Calculated properties

La6MgAg5 (space group No. 71) by r²SCAN => formation energy -0.23 eV per atom
TaTe2 (space group No. 166) by r2SCAN+rVV10 => formation energy -0.39 eV per atom
Sr3Y2BiCu3FeO12 (space group Amm2) by r2SCAN+U => formation energy -2.32 eV per atom
ordered Ba1.5Sr0.5Ge (space group No. 189) by r²SCAN => formation energy -0.61 eV per atom
CsGdHgSe3 (space group Cmcm) by vdW-DF2 => formation energy -1.23 eV per atom
CuHf4N3 (space group No. 166) by r²SCAN => formation energy -1.42 eV per atom
CoNi2Ge2 (space group No. 57) by r²SCAN => formation energy -0.15 eV per atom
ZnB4Sb3 (space group No. 3) by r2SCAN+rVV10 => formation energy 0.02 eV per atom
ordered PdSb0.25As0.75 (space group No. 187) by GGA-PBEsol => formation energy -0.33 eV per atom
Ce2HSe2F (space group P-6m2) by r²SCAN => formation energy -2.44 eV per atom
Pd3S8 (space group No. 148) by r2SCAN+rVV10 => formation energy -0.25 eV per atom
RbPbNbSe4 (space group No. 11) by r2SCAN+rVV10 => formation energy -0.96 eV per atom
TiW2 (space group No. 164) by r²SCAN => formation energy -0.06 eV per atom
YMgCl4 (space group P-3m1) by r2SCAN+rVV10 => formation energy -2.31 eV per atom
FeVO4·H2O (space group No. 2) by r2SCAN+U => formation energy -1.75 eV per atom
LaMnO3 (space group No. 15) by r2SCAN+U => formation energy -3.01 eV per atom; vs experiment: LaMnO3 (Pnma): formation enthalpy -1425 kJ/mol (298.15 K, experimental standard enthalpy)
Ho6HfTa5N12 (space group P-62m) by r²SCAN => formation energy -1.74 eV per atom
FeS (space group No. 13) by r²SCAN => formation energy -0.52 eV per atom; vs experiment: FeS (troilite, P-62c): formation enthalpy -100 kJ/mol (298.15 K)
LaIrGe2 (space group Cmcm) by r2SCAN+SOC (remark: doubtful: it includes the strain energy of another functional's geometry) => formation energy -0.89 eV per atom
Cs4PdPtH4 (space group No. 65) by HSE (remark: doubtful: it includes the strain energy of another functional's geometry) => formation energy -0.34 eV per atom
SrMgNi2Si2 (space group No. 164) by GGA-PBEsol => formation energy -0.52 eV per atom
Sr2PaVS6 (space group No. 14) by r²SCAN => formation energy -1.92 eV per atom
TlPd2S3 (space group No. 164) by r²SCAN => formation energy -0.46 eV per atom
Ta3W4Ru (space group No. 25) by PET-OMAD-S (machine-learned potential) => formation energy 0.09 eV per atom
Cs3Au2F (space group No. 63) by r²SCAN => formation energy -1.15 eV per atom
Li2GeBr4 (space group No. 43) by r2SCAN+rVV10 => formation energy -1.21 eV per atom
Li3HoBiSb (space group No. 156) by r²SCAN => formation energy -0.88 eV per atom
Ag2LuGaSe4 (space group No. 82) by PET-MAD-S 1.6 (machine-learned potential) => formation energy -0.83 eV per atom
LaCuO2 (space group P63/mmc) by r²SCAN => formation energy -2.50 eV per atom
Ba13Au14Bi14 (space group P-3) by r²SCAN => formation energy -0.87 eV per atom
BiTa3Se6 (space group No. 193) by HSE => formation energy -0.82 eV per atom
La2AgAuGe2 (space group No. 187) by r²SCAN => formation energy -0.84 eV per atom